| compound | space group | method | result | measured |
|---|---|---|---|---|
| SrCaPdPt | #38 | r²SCAN | energy above hull 43 meV/atom; cohesive energy 4.18 eV/atom; states at Fermi level 0.19 per eV per atom; unenhanced Sommerfeld coefficient 1.84 mJ/(mol K²); density 7.18 g/cm³; formation energy with spin-orbit coupling -0.732 eV/atom | - |
| YMg₂Co₉ | #166 | r²SCAN | energy above hull 23 meV/atom; cohesive energy 4.21 eV/atom; states at Fermi level 0.66 per eV per atom; unenhanced Sommerfeld coefficient 18.7 mJ/(mol K²); density 6.84 g/cm³ | - |
| FeNi | #194 | r²SCAN | energy above hull 116 meV/atom; cohesive energy 4.65 eV/atom; states at Fermi level 0.93 per eV per atom; unenhanced Sommerfeld coefficient 4.38 mJ/(mol K²); density 8.48 g/cm³ | FeNi (tetrataenite, P4/mmm): density 8.275 g/cm³ (calculated from cell) |
| Pd₃Sb | #59 | r²SCAN | energy above hull 40 meV/atom; cohesive energy 4.10 eV/atom; states at Fermi level 0.51 per eV per atom; unenhanced Sommerfeld coefficient 4.80 mJ/(mol K²); density 11.28 g/cm³; formation energy with spin-orbit coupling -0.377 eV/atom | - |
| NiIr₂S₄ | #227 | r²SCAN | energy above hull 18 meV/atom; cohesive energy 4.87 eV/atom; states at Fermi level 0.44 per eV per atom; unenhanced Sommerfeld coefficient 7.21 mJ/(mol K²); density 8.14 g/cm³; formation energy with spin-orbit coupling -0.484 eV/atom | - |
| BaCo₄Sb₁₂ | #204 | r²SCAN | energy above hull 39 meV/atom; cohesive energy 3.26 eV/atom; states at Fermi level 0.32 per eV per atom; unenhanced Sommerfeld coefficient 12.9 mJ/(mol K²); density 7.80 g/cm³; formation energy with spin-orbit coupling -0.229 eV/atom | - |
| 3R-NbSe₂ | - | r²SCAN+rVV10 | energy above hull 0.0 meV/atom; cohesive energy 5.07 eV/atom; states at Fermi level 0.36 per eV per atom; unenhanced Sommerfeld coefficient 2.55 mJ/(mol K²); density 6.17 g/cm³ | NbSe2 (P63/mmc): Sommerfeld coefficient 19.08 mJ/(mol K²) (from 0.6 to 10 K, by relaxation calorimetry, on a single crystal); NbSe2 (hexagonal, P63/mmc): density 6.3 g/cm³ (298 K) |
| La₂InSi₂ | #55 | r²SCAN | energy above hull 0.0 meV/atom; cohesive energy 4.69 eV/atom; states at Fermi level 0.36 per eV per atom; unenhanced Sommerfeld coefficient 4.25 mJ/(mol K²); density 5.81 g/cm³ | - |